Computed values

LiVO3 in R3c / QSGW / E_g^dir (QSGW): 5.14 eV; vs experimental value: LiVO3 (C2/c): band gap 3.1 eV (powder, 295 K, diffuse reflectance)